First-principles data

DFT (r2SCAN) gives the (201) surface of La2Mo3O12 in P-421m a surface energy of 0.43 J/m².

DFT-PBEsol gives Al4ScN5 in I-4m2 ([100] axis strained uniaxially by -1.5%) (remark: without LO-TO splitting) a highest zone-center phonon frequency of 825 cm⁻¹.

DFT (r2SCAN) predicts that Y2Ni4RhSi3 in P-4m2 has a field gradient Vzz (Y) of 1.73 ×10²¹ V/m², a field gradient's asymmetry (Y) of 0.79, a field gradient Vzz (Rh) of -0.97 ×10²¹ V/m² and a field gradient's asymmetry (Rh) of 0.00.

DFT (r2SCAN) gives TiHf2N in P63/mmc a density of 10.75 g/cm³, a mean distance to the nearest neighbour of 2.448 Å, a lattice constant a of 3.156 Å, a lattice constant c of 15.00 Å and a mean distance from the Ti site to its 6 nearest neighbours of 3.034 Å.

DFT-PBEsol predicts that Ti2GeO2 in C2/m has a density of 5.51 g/cm³ and a states at Fermi level of 0.45 per eV per atom.

DFT (r2SCAN) gives TiPd2Bi in P4/mmm an electrons per atom (filled shells, Bi 6p) of 3.3 and a band centre from the Fermi level (filled shells, Bi 6p) of -3.79 eV.

Meep, on r2SCAN+U with the gap of HSE06 predicts that Ga2Mg3Se6 in R3 has a wire-grid extinction ratio at 365 nm of 3.3 dB and a wire-grid transmittance at 365 nm of 90 %.

DFT (r2SCAN) gives AuCuSr2 in P21/m a reflectance (450 nm) of 45 %, a reflectance (550 nm) of 58 %, a reflectance (633 nm) of 51 % and a reflectance (650 nm) of 51 %.

hybrid DFT (HSE06) gives TiBaSe3 in Cc a calculated band gap of 0.60 eV. Measurements on TiBaSe3 (P31c) find a band gap of 0.2 eV (lowest absorption edge in polarised infrared transmission).

r2SCAN+rVV10 shifted to the HSE06 gap predicts that C12H22O6Zn in P-1 has a refractive index at long wavelengths of 1.64, an electronic permittivity of 2.68, a refractive index at 589 nm of 1.67, a birefringence at long wavelengths of 0.247, a birefringence at 589 nm of 0.296 and a Abbe number of 26.

DFT (r2SCAN) gives Cu2RhMg in P4/mmm a nearest neighbours (Cu–Cu) of 2.62 Å and a nearest neighbours (Mg–Rh) of 2.62 Å.

DFT (r2SCAN) predicts that Sn4Au2Rh in C2/m has a plasma frequency of 5.33 eV, a rms Fermi velocity of 8.34 ×10⁵ m/s, a resistivity times mean free path of 15.2 ×10⁻¹⁶ Ω m², a lowest plasma frequency of 4.25 eV, a highest plasma frequency of 6.58 eV and a resistivity times mean free path along best axis of 10.5 ×10⁻¹⁶ Ω m².

PET-OMAD-S (machine-learned potential) predicts that InLuSe2 in R3m has a lowest optical phonon at the zone centre (negative if imaginary) of 52.05 cm⁻¹.

r2SCAN+rVV10 predicts that PtTe in R-3m has a field gradient Vzz (Te) of -10.0 ×10²¹ V/m² and a field gradient's asymmetry (Te) of 0.00.

DFT (r2SCAN) gives the (11-1) surface of Ba5Nb2O9(O2) in C2/c (ending in O over Ba3O4) a work function of 3.77 eV.

vdW-DF3-opt1 gives ZnNaKTe2 in I-4m2 (remark: without LO-TO splitting) a highest zone-center phonon frequency of 240 cm⁻¹.